First-principles data

According to r2SCAN+D3(BJ), C14H14B2N2O12Pt in P-1 (at 1.5 GPa) has a frequency of the lowest Γ-point optical mode (negative values denote imaginary frequencies) of 41.72 1/cm. At the DFT (r2SCAN) level, NbMoAs4 in Cm shows a stiffness coefficient c44 of 106 GPa, a stiffness coefficient c55 of 93.4 GPa, a stiffness coefficient c66 of 86.3 GPa, a stiffness coefficient c15 of -4.9 GPa, a stiffness coefficient c25 of 4.5 GPa and a stiffness coefficient c35 of 1.3 GPa. At the r2SCAN+rVV10 level, La3BiN in P63/mmc shows a La–N nearest-neighbor distance of 2.52 Å and a La–Bi nearest-neighbor distance of 3.57 Å. At the DFT (r2SCAN) level, SrNiIn3 in I4mm shows an imaginary part of the interband dielectric function at 0.5 eV of 45, an imaginary part of the interband dielectric function at 0.75 eV of 35, an imaginary part of the interband dielectric function at 1 eV of 28, an imaginary part of the interband dielectric function at 1.25 eV of 22, an imaginary part of the interband dielectric function at 1.5 eV of 21 and an imaginary part of the interband dielectric function at 2 eV of 13. According to DFT (r2SCAN), B2 NiAl has a Wulff-averaged surface energy of 1.778 J/m2, a flatness of the crystal's equilibrium form of 1, an elongation ratio of the Wulff shape of 1, a Wulff shape sphericity Ψ of 0.91 and an energy of formation for a particle 5 nanometres in size of -0.503 eV per atom. At the r2SCAN+rVV10 with HSE06 band edges level, the Hf self-interstitial (Hf_i) in Hf3ZrS8 in R-3m (remark: further charges may be stable) shows a N_unpaired (q = +4) of 0.00, a N_unpaired (q = +3) of 1, a N_unpaired (q = +2) of 2, a N_unpaired (q = 0) of 2 and a N_unpaired (q = -1) of 1. At the r2SCAN+U level, CuO in P42/m shows a V/N of 10.0 Å^3/atom. As measured, CuO (C2/c) has a volume of 10.13 Å³/atom (diffraction). At the DFT (r2SCAN) level, Al3PAsSb in Cm (+6.75% shear deformation between [010] and [001]) shows a calculated minimum direct energy gap of 1.077 eV. At the DFT (r2SCAN) level, Mg2CdZn2S5 in I-4m2 (remark: without LO-TO splitting) shows a highest-frequency Γ mode without LO–TO splitting of 416 1/cm. According to r2SCAN+rVV10, RhI2Cl in C2/m has a hole DOS mass mdh of 3.1 m0, a Nv at room temperature of 1.4e+20 cm⁻³ and an energy separation between the two highest valence bands of 0.28 eV. At the DFT (r2SCAN) level, Nb6IrPt in Pm-3 shows an unscreened Drude plasma energy of 3.26 eV, a LSPR quality factor −ε′/ε″ (λ = 633 nm) of 0.18, a solar absorptivity of the opaque material of 33 %, a luminous transmittance of a 10 nm thick film of 11 % and a mean interband ε″ (800–2500 nm) of 69. According to DFT (r2SCAN), Y6RhAu5 in Immm has an ωp of 4.66 eV, a root-mean-square Fermi velocity of 5.47 ×10⁵ m/s, a ρλ of 13.4 ×10⁻¹⁶ Ω m², a lowest Drude plasma frequency of 4.12 eV, a highest plasma frequency ωp in any direction of 5.16 eV and a resistivity × MFP along the best axis of 11.3 ×10⁻¹⁶ Ω m². According to r2SCAN+U, Co(VO)2(PO4)2 in P21/c has a dω/dP of the highest-frequency phonon of 2.6 cm-1/GPa, a Gruneisen parameter of the highest phonon mode of 0.20 and a bulk modulus B of 88 GPa. According to rVV10, Hf2TaS4Se2 in C2/m (remark: without LO-TO splitting) has a highest-frequency Γ mode without LO–TO splitting of 333 1/cm. At the DFT (r2SCAN) level, Zr3Ru3Ge2B in P-62m shows an imaginary part of the interband dielectric function at 3 eV of 21 and an imaginary part of the interband dielectric function at 5 eV of 11. At the r2SCAN with hybrid band edges level, the amorphous B0.6Al0.4O0.91N0.39/4H-SiC insulator-semiconductor interface (remark: a learned potential made the glass) shows a hole barrier height of 1.278 eV. According to r2SCAN with HSE06 band edges, TaSi2 on CdZnTe2(110) (remark: this method failed a lab check: a barrier's change between two contacts on one III–V crystal; this method failed a lab check: a barrier's change between two nitrides or other such compounds on Si or Ge) has a hole injection barrier of 1.11 eV. At the DFT (r2SCAN) level, andalusite-type Al2GeO5 shows an energy separation to the next conduction band at the CBM of 2.22 eV, a minimum VB1–VB2 splitting over states near the VBM of 0.10 eV, a minimum eigenvalue of the hole effective-mass tensor of 1.98 m0, an effective hole mass mh* along the direction of largest mass of 10.86 m0, an abs(Ev↑ − Ev↓) of 0.00 eV and a VB1–VB2 splitting at the VBM of 0.35 eV. At the hybrid DFT (HSE06) level, Cr4Ga in I4/m shows a bulk modulus B0 of 246 GPa. According to rVV10, C8H4As2 in P21/c (pressurized to 2 GPa) has a hole conductivity effective mass (directional harmonic mean) of 0.788 m0. According to r2SCAN+rVV10, BaSbBr in P21/m has a stiffness coefficient c46 of -2.2 GPa. At the r2SCAN+rVV10 level, ZrTe2S in P21/m (remark: metallic, and in good metals electrons carry most of the heat) shows a B/G of 1.64, a longitudinal sound velocity of 2.85 km/s, a transverse acoustic velocity of 1.65 km/s, a mean acoustic wave velocity of 1.84 km/s, a Debye temperature of 181 K and a lower limit of lattice thermal conductivity of 0.38 W/(m·K). According to hybrid DFT (HSE06), Pb5Bi2O2 in P4/mmm (remark: doubtful: it includes the strain energy of another functional's geometry) has an enthalpy of formation of -0.33 eV per atom. According to DFT (r2SCAN), Zr2Co2Ga in C2/c has an ωp of 2.19 eV, a root-mean-square Fermi velocity of 2.33 ×10⁵ m/s, a ρλ of 26.6 ×10⁻¹⁶ Ω m², a lowest Drude plasma frequency of 1.82 eV, a highest plasma frequency ωp in any direction of 2.36 eV and a resistivity × MFP along the best axis of 23.8 ×10⁻¹⁶ Ω m².